{"formula": "rock-salt magnesium selenide", "xc": "DFT (PBE)", "cell volume per atom [Å³/atom]": 20.8}
{"formula": "rutile tin(IV) oxide", "sg": "P4₂/mnm", "case": "at 6 gigapascals", "xc": "vdW-DF-cx", "directionally averaged hole effective mass (harmonic mean) [m0]": 1.443}
{"formula": "cubic BaPt", "sg": "Pm-3m", "xc": "r2SCAN meta-GGA", "ρ [g/cm3]": 9.84, "energy relative to competing phases [meV atom⁻¹]": 110, "crystal binding energy relative to isolated atoms [eV per atom]": 4.64, "DOS at EF [per eV per atom]": 0.01}
{"formula": "monoclinic Cu₂CdGeS₄ (copper cadmium germanium sulfide)", "sg": "Pc", "xc": "r²SCAN+rVV10", "E_f [eV per atom]": -0.51}
{"formula": "cubic O₇Pb₂Y₂", "sg": "Fd-3m", "xc": "r2SCAN meta-GGA", "ρ [g/cm3]": 7.71, "energy relative to competing phases [meV atom⁻¹]": -35, "crystal binding energy relative to isolated atoms [eV per atom]": 5.39}
{"formula": "rhombohedral C₂HfMoW", "sg": "R3m", "xc": "DFT-LDA", "remark": "doubtful: it includes the strain energy of another functional's geometry", "E_f [eV per atom]": -0.26}
{"formula": "orthorhombic IInS₃Ta", "sg": "Cmc2₁", "xc": "PET-OMat, harmonic, on a structure that the potential relaxed and DFT didn't", "lowest Γ-point optical phonon frequency from a machine-learned potential (negative if imaginary) [cm-1]": 4, "ω_max(Γ) (MLIP, no LO-TO splitting) [cm-1]": 396, "MLIP-predicted frequency of the softest cell-doubling mode (negative for an unstable mode) [cm-1]": 2, "largest imaginary phonon frequency from a machine-learning potential (given as negative, 0 if none) [cm-1]": 0, "phonon ω_max (MLIP) [cm-1]": 396, "mean phonon frequency ⟨ω⟩ (MLIP) [cm-1]": 179}
{"formula": "RbPt2B2", "sg": "C2/m", "case": "wavelength: 633, thickness: 10", "xc": "PBEsol, for the best-conducting or the mean polarisation", "energy of the first plasmon for the polarisation of highest conductivity or averaged over polarisations [eV]": 1.34, "threshold energy for interband transitions to give ε″ = 1 (most conductive or averaged polarisation) [eV]": 2.47}
{"formula": "monoclinic Cl₅H₃NSb", "sg": "Cm", "xc": "r²SCAN+D4", "ρ [g/cm3]": 2.32, "energy relative to competing phases [meV atom⁻¹]": 166}
{"formula": "marcasite-type ruthenium diarsenide", "sg": "Pnnm", "case": "at 4 gigapascals", "xc": "DFT (PBEsol)", "lowest zone-center optical phonon frequency (negative if imaginary) [cm-1]": 130.6, "lattice thermal conductivity at room temperature, averaged over x, y and z [W/(m·K)]": 40.98, "average κL at room temperature (isotopically pure) [W/(m·K)]": 43.64, "measured": "RuAs2 (Pnnm) at ambient pressure: thermal conductivity = 16 W/(m K) (polycrystal, 295 K, laser flash)"}
{"formula": "monoclinic Ge₂HfSi₂Ti", "sg": "C2", "xc": "DFT (PBEsol)", "electronic density of states near the Fermi level (within about 0.2 eV) [states/eV per atom]": 0.339}
{"formula": "tetragonal BaLi₂S₄Sn", "sg": "I-42m", "xc": "r2SCAN meta-GGA", "electron effective mass [m0]": 0.64}
{"formula": "rhombohedral FeNa₄Ni₃O₈", "sg": "R-3m", "xc": "r²SCAN+U", "cell volume per atom [Å³/atom]": 10.1}
{"formula": "orthorhombic MgS₂", "sg": "Pbca", "xc": "r2SCAN meta-GGA", "ρ [g/cm3]": 2.55, "energy relative to competing phases [meV atom⁻¹]": 26, "crystal binding energy relative to isolated atoms [eV per atom]": 3.63}
{"formula": "trigonal BCZr₂", "sg": "P-3m1", "case": "in the unit cell of Zr₂CN", "xc": "DFT (PBEsol)", "room-temperature resistivity [μΩ-cm]": 20.1}
{"formula": "ScNi2H6", "sg": "P6/mmm", "case": "no spin", "xc": "r2SCAN meta-GGA", "ρ [g/cm3]": 4.54, "crystal binding energy relative to isolated atoms [eV per atom]": 3.34, "DOS at EF [per eV per atom]": 0.09}